Simulation summary

r²SCAN+rVV10 shifted to the HSE06 gap predicts that orthorhombic UO2I in Cmcm has a refractive index along the a axis at 589 nm of 2.27, an index of refraction for b-polarized light (589 nm) of 2.88 and a n_c(589 nm) of 2.97. r2SCAN meta-GGA gives Sr2Fe2OS2Cl2 in I4/mmm (+1% uniaxial strain along [001]) a frequency of the lowest Γ-point optical mode (negative values denote imaginary frequencies) of 59.94 cm^-1. Experiment gives Ba2BiTaO6 (R-3) a band gap of 3.2 eV (film, 40 nm, optical absorption). r²SCANh predicts that monoclinic Ba2BiTaO6 has a computed energy band gap of 3.49 eV. r²SCAN+rVV10 gives orthorhombic BeHI in Cmc2_1 a m_h* (DOS) of 2.5 m₀, a N_V (300 K) of 9.7e+19 cm⁻³ and an energy separation ΔE to the next valence band of 0.07 eV. HSE06 + spin-orbit coupling predicts that free carriers (electrons) in ordered Hf0.5Zr0.5O2 in P2_1/c has a maximum power factor divided by relaxation time at room temperature of 27 ×10¹⁰ W/(m K² s), a maximum power factor divided by relaxation time at 600 K of 76 ×10¹⁰ W/(m K² s) and a maximum power factor divided by relaxation time at 900 K of 110 ×10¹⁰ W/(m K² s). r²SCAN+U shifted to the HSE06 gap gives CaCrO3 in P-1 a n (λ = 589 nm, E at 49° to c) of 2.59, a n (λ = 589 nm, E at 47° to a) of 2.88 and a RI at 589 nm (vibration direction 42° from b) of 3.69. MACE-MPA-0 (machine-learned potential) predicts that orthorhombic ordered Ga0.4Al0.6P0.2As0.8 in Imm2 has a Voigt–Reuss–Hill shear modulus of 36.63 GPa, an E_Hill of 95.17 GPa, a VRH Poisson's ratio of 0.299, a hardness (Vickers, empirical estimate) of 5.531 GPa, a polycrystalline longitudinal sound velocity of 5.661 km s⁻¹ and a polycrystalline shear wave velocity of 3.031 km s⁻¹. r²SCAN + spin-orbit coupling gives hole carriers in monoclinic LaP7 in P2_1/c (remark: The undoped crystal's own electrons and holes change the coefficient by 10 μV/K or more up to 10¹⁹ per cm³ at 900 K, and the second set's often at heavier doping and lower temperature too. Those values hang on the gap, and on giving electrons and holes the same relaxation time. r2SCAN usually makes a gap too narrow. HSE06 gives these bands a gap of 1.43 eV) a S at carrier concentration 1e+18 cm⁻³ and T = 300 K of 652 μV/K, a S at carrier concentration 1e+19 cm⁻³ and T = 300 K of 454 μV/K, a S at carrier concentration 1e+20 cm⁻³ and T = 300 K of 261 μV/K and a S at carrier concentration 1e+21 cm⁻³ and T = 300 K of 87 μV/K.